Task: estimate the r²SCAN result for Ca2In3Si2 [C2/m].
Answer: avg. Bader vol. (Ca) 14.5 Å^3, avg. Bader vol. (In) 27.6 Å^3 and avg. Bader vol. (Si) 27.1 Å^3

Q: What does HSE06 give for a Cr substitutional on Mg in MgCdZn2Se4 [I-42m, #121]?
A: The donor level (+/0) above Ev is 0.71 eV, the donor level (+/0) below Ec is 1.72 eV, the acceptor level (0/-) above Ev is 2.42 eV and the acceptor level (0/-) below Ec is 0.01 eV.

Task: estimate the r²SCAN result for Zr3Si [P42/n] (at 300 K) (remark: metallic, and in good metals electrons carry most of the heat; the lattice part leaves out scattering by electrons, so may be too high).
Answer: grain-interior phonon thermal conductivity parallel to a at 100 nm grain size 3.0 W/mK, b-axis lattice thermal conductivity of a single 100 nm grain 3.0 W/mK and intragrain lattice thermal conductivity along c for a grain size of 100 nm 4.2 W/mK

Q: What does r²SCAN give for Zr3O3N2 [Cmc21] (at 600 K)?
A: The κL is 4.8 W/mK, the isotopically pure κph is 4.8 W/mK, the κL at 100 nm grain size is 3.7 W/mK, the lattice thermal diffusivity is 1.8 mm²/s, the volumetric heat capacity at constant volume is 2.66 MJ/(m³ K) and the heat-capacity-weighted relative anharmonic linewidth (% of phonon frequency) is 4.3.

Task: estimate the r2SCAN+rVV10 result for KYTeSe [R3m, #160].
Answer: calculated minimum direct energy gap 2.57 eV and calculated Eg^SOC 1.45 eV

Task: estimate the r2SCAN+U shifted to the HSE06 gap result for CrSbF4 [Pmn21].
Answer: long-wavelength refractive index 2.08, ε_inf 4.32, real part of the complex refractive index at 589 nm 3.05, double refraction at long wavelengths 0.530, Δn(589 nm) 1.580 and direct absorption edge (α = 1 μm⁻¹) 2.17 eV

Q: What does r2SCAN + SOC give for Mg3CrI8 [C2/m]?
A: The spin-only magnetisation is 0.11 T.

Task: estimate the r²SCAN result for MgMnPt6 [P4/mmm, #123].
Answer: CIE L* 82, CIELAB a* 4, color parameter b* -8 and CIELAB chroma 9

Q: What does r²SCAN give for YCu2As2O4Se2 [C2/m, #12]?
A: The net magnetization is 0.00 μB/atom.

Task: estimate the WC result for RbNaOsO4 [I-4] (remark: without LO-TO splitting).
Answer: highest phonon wavenumber at q = 0 (without LO–TO splitting) 886 cm^-1

Q: What does r2SCAN-L give for CaMg3O2S2 [C2, #5]?
A: The orientationally averaged effective hole mass (harmonic average) is 2.869 m₀.

Q: What does r²SCAN give for ScZr8 [I4/mmm, #139]?
A: The atomic volume is 23.4 Å³/atom.

Q: What does PBEsol give for monoclinic NiWO4?
A: The onset of the high-absorption region (α ≥ 10/μm) is 2.281 eV, the R(589 nm) is 29.15 %, the real part of the complex refractive index at 589 nm is 3.306, the k at 589 nm is 0.350, the real part of the complex refractive index at 193 nm is 1.772 and the k at 193 nm is 1.155.

Task: estimate the r2SCAN shifted to the HSE06 gap result for Ca3PuHf2N6 [C2/m, #12].
Answer: refractive index at 589 nm for light polarized at 31° to a 2.80, refractive index at 589 nm at 46° to the c axis 3.02 and refractive index along the b axis at 589 nm 3.56

Q: What does r²SCAN give for CrNiB3 [Cmcm, #63]?
A: The formation energy from the elements is -0.31 eV per atom.

Task: estimate the Boltzmann transport with scattering in proportion to the density of states (r2SCAN's bands fitted to HSE06's, with spin-orbit coupling) result for Bi2Sb2Te3Se3 [R3m] (temperature: 600, bands: hse06).
Answer: Seebeck coefficient S at 600 K and zero doping for a scattering rate proportional to the density of states -36 μV/K

Task: estimate the r²SCAN result for Ca6Al7O16F [I-42d, #122].
Answer: hull distance 0.0 meV per atom, atomization energy per atom 6.17 eV per atom and crystallographic density Dx 2.74 g cm⁻³
When Ca6Al7O16F (I-43d) is measured, the density is 2732 kg/m³ (X-ray density).

Q: What does r2SCAN+rVV10 give for C32H26O8 [P-1, #2]?
A: The electron effective mass mn* (density of states) is 6.2 m₀, the effective density of states at the conduction band edge at 300 K is 3.9e+20 cm^-3, the splitting between the lowest and second-lowest conduction bands is 1.23 eV, the mh* is 11 m₀, the mh* (DOS) is 8.0 m₀ and the effective density of states at the valence band edge at 300 K is 5.6e+20 cm^-3.

Task: estimate the PBEsol result for dhcp Al [P63/mmc].
Answer: atomic volume 16.2 Å³/atom
Experimentally, Al (Fm-3m) has a volume of 16.41 Å³/atom (diffraction).

Task: estimate the HSE06 result for C on N's site next to a vacancy of Al in wurtzite AlN [P63mc] (remark: C_N–v_Al(+5) can rearrange into a lower defect; C_N–v_Al(+5) may not be converged; C_N–v_Al can rearrange into a lower defect).
Answer: net spin magnetic moment ms at defect charge +5 1 μB

Q: What does PBEsol give for Mo2GaSi [P63/mmc, #194]?
A: The formation energy from the elements is 0.07 eV per atom.

Task: estimate the r²SCAN result for CuGa2O(SeO3)3 [Pmna, #53].
Answer: net magnetization 0.00 μB/atom

Q: What does PBEsol give for β-MoGe2 [I4/mmm, #139]?
A: The mean density of states in a window of roughly ±0.2 eV centred on EF is 0.234 states/eV per atom and the mean magnitude of the group velocity on the Fermi surface is 3.994 10⁵ m/s.

Q: What does r²SCAN give for As2S2Se [R-3m, #166] ((0001)-plane biaxial strain: +1.5%, cell clamped out of plane)?
A: The average electron effective mass is 0.19 m₀.

Q: What does r2SCAN+rVV10 give for CuPF6 [R-3, #148]?
A: The atomic volume is 11.1 Å³/atom.

Q: What does r²SCAN give for Sr2Rh3ZnSn4 [P-4m2, #115]?
A: The atomic volume is 22.6 Å³/atom.

Q: What does r²SCAN give for Al2SbO6 [P42/mnm, #136]?
A: The bare Drude plasma energy is 1.65 eV, the minimum unscreened ħω_p over polarizations is 1.19 eV, the lowest volume plasmon energy Ep is 1.09 eV, the transparency window width above the plasmon energy is 0.02 eV, the solar-weighted absorptance of an optically thick sample is 83 % and the fraction of daylight transmitted by a 10-nm-thick film is 90 %.

Task: estimate the SevenNet-0+D3(BJ) (machine-learned potential) result for Sr2Ag2ZrSe3S2 [C2/m, #12].
Answer: bulk modulus K 57 GPa

Task: estimate the r2SCAN shifted to the HSE06 gap result for SrTcF6 [R-3].
Answer: long-wavelength refractive index 1.62, ε_inf 2.64, real part of the complex refractive index at 589 nm 1.64, double refraction at long wavelengths 0.052, Δn(589 nm) 0.055 and Vd 59

Q: What does WC give for WC-type TaC [P-6m2, #187]?
A: The mean density of states in a window of roughly ±0.4 eV centred on EF is 0.752 states/eV per atom.

Q: What does r2SCAN+rVV10 give for Ba2SnS4 [P21/c] (at 300 K)?
A: The frequency at which the normalised accumulated lattice thermal conductivity for 100 nm crystallites reaches 50% is 30 cm^-1 and the frequency at which the normalised accumulated lattice thermal conductivity for 100 nm crystallites reaches 90% is 120 cm^-1.

Task: estimate the r2SCAN+rVV10 result for CaY2ScBi4 [P2/m, #10].
Answer: elastic constant C11 84.8 GPa, elastic constant C12 32.7 GPa, elastic constant C13 44.3 GPa, elastic constant C22 84.1 GPa, elastic constant C23 45.8 GPa and elastic constant C33 72.9 GPa